First-principles data

CsCl-type TiOs / PBEsol+SOC / atomic volume 14.4 Å3/atom; vs experiment: volume = 14.47 Å³/atom (diffraction)
MgSi(OH)₆ (P2₁) / r2SCAN / atomic volume 6.9 Å3/atom